Computed values

* Y2Sc2Ag7Hg [P1]: PET-OMat-S (machine-learned potential) volume 20.7 Å³/atom
* francium sodium chloride Fr2Na3Cl5 [Immm, No. 71]: r2SCAN+rVV10 nearest neighbours (Na–Cl) 2.69 Å, nearest neighbours (Fr–Cl) 3.58 Å
* manganese indium fluoride MnIn2F6 [P-1, No. 2]: DFT-HSE06 computed least direct gap 3.83 eV
* platinum sulfide Pt3S2 [Immm, No. 71]: r2SCAN+rVV10 volume 17.5 Å³/atom
* sodium barium bismuth oxide NaBa4Bi3O12 [Im-3m, No. 229]: r2SCAN + spin-orbit coupling (remark: The undoped crystal's own electrons and holes change the coefficient by 10 μV/K or more up to 10¹⁸ per cm³ at 900 K, and the second set's often at heavier doping and lower temperature too. Those values hang on the gap, and on giving electrons and holes the same relaxation time. r2SCAN usually makes a gap too narrow. HSE06 gives these bands a gap of 2.13 eV) undoped Seebeck coefficient (900 K) -515 μV/K
* Y2GaSn2 intermetallic [C2/m, No. 12]: DFT-r2SCAN interband ε2 (3 eV) 19, interband ε2 (5 eV) 8.5
* ZnAl2Te2Se2 [C2, No. 5]: DFT-r2SCAN mean static permittivity 9.1, mean polar phonon 33 meV, mean phonon 22 meV
* thulium nickel carbide TmNiC2 [Amm2, No. 38]: DFT-r2SCAN elastic constant (C44) 147 GPa, elastic constant (C55) 96.0 GPa, elastic constant (C66) 88.8 GPa
* Pb3O4 (trilead tetraoxide) [P4_2/mbc, No. 135]: DFT-r2SCAN volume 18.8 Å³/atom; vs experiment: volume 18.20 Å³/atom (293 K, diffraction)
* La0.75Y2.25Ru [Pnma, No. 62], random alloy: DFT-r2SCAN (remark: The cell didn't keep the structure that is given, since the atoms of one kind of site moved 0.22 Å together, so its values are those of a distorted form) energy of formation -0.27 eV/atom
* calcium magnesium selenide Ca4MgSe5 [R-3m, No. 166], (10-17) surface plane, outermost layer half a plane of Se, subsurface Ca, Se, Ca, Se and Mg, from the bulk band edges: DFT-HSE06 surface electron affinity 2.43 eV
* Ag2SiF6 (silver fluosilicate) [C2/m, No. 12], holes: HSE06 + spin-orbit coupling (remark: The holes are so heavy that they may hop rather than move in bands, which the calculation assumes) Seebeck coefficient at 900 K (doping 1e+18 per cm³) 940 μV/K, Seebeck coefficient at 900 K (doping 1e+19 per cm³) 741 μV/K, Seebeck coefficient at 900 K (doping 1e+20 per cm³) 543 μV/K, Seebeck coefficient at 900 K (doping 1e+21 per cm³) 345 μV/K
* barium phosphide BaP3 [C2/m, No. 12], phosphorus-site carbon, site 4i at 0.41 0 0.02: r2SCAN+rVV10 with HSE06 band edges transition level above valence band (+1/0) 0.27 eV, transition level below conduction band (+1/0) 0.90 eV, transition level above valence band (0/-1) 0.81 eV, transition level below conduction band (0/-1) 0.36 eV
* Sr3Ca2Al5Sn intermetallic [P-6m2, No. 187]: DFT-r2SCAN field gradient Vzz (Ca) 0.04 ×10²¹ V/m², field gradient's asymmetry (Ca) 0.00, quadrupole coupling size (Ca) 0.043 MHz, highest NQR line (Ca) 0.009 MHz, field gradient Vzz (Sn) 1.60 ×10²¹ V/m², field gradient's asymmetry (Sn) 0.00
* ThP2S6 [P4_2/m, No. 84]: HISS computed band gap 3.90 eV
* Sr3MgO4 [Pm-3m]: evGW@r2SCAN computed smallest direct gap 4.655 eV
* potassium barium iron chloride KBaFe2Cl8 [P-1, No. 2]: r2SCAN+U+rVV10 site moments (Fe) 3.74 μB
* BaSr3Pd [Cmmm]: r2SCAN+rVV10 field gradient Vzz (Ba) 3.65 ×10²¹ V/m², field gradient's asymmetry (Ba) 0.91, quadrupole coupling size (Ba) 20.8 MHz, highest NQR line (Ba) 11.8 MHz
* Ho2S3 (diholmium trisulfide) [Pnma, No. 62], at 600 K: DFT-r2SCAN cubic forces at classical thermal displacements percent of harmonic 21, four phonon percent of heat carrying phonons scattering 10, tunnelling percent of conductivity 15
* chalcopyrite silver gallium ditelluride: a fit to the RPA's screening (on r2SCAN's bands) inverse range of the screening 1.15 Å⁻¹
* calcium lead bismuth telluride Ca5Pb6Bi4Te18 [C2/m, No. 12], (001) surface plane: r2SCAN+rVV10 surface energy 0.16 J/m2
* H4PbNCl3 [R3, No. 146], at 12 GPa: DFT-HSE06 computed band gap 4.19 eV
* Rb2YIO6 [R-3m, No. 166]: DFT-r2SCAN energy above hull 27 meV/atom, cohesive energy 4.20 eV/atom, density 4.96 g/cm³, formation energy with spin-orbit coupling -1.797 eV/atom
* Ba2EuBiO6 [P-1]: DFT-r2SCAN electrons per atom (filled shells, Ba 5p) 5.9, band centre from the valence band top (filled shells, Ba 5p) -11.22 eV, electrons per atom (filled shells, Eu 5d) 1.4, band centre from the valence band top (filled shells, Eu 5d) -2.75 eV, electrons per atom (filled shells, Eu 4f) 6.2, band centre from the valence band top (filled shells, Eu 4f) -0.89 eV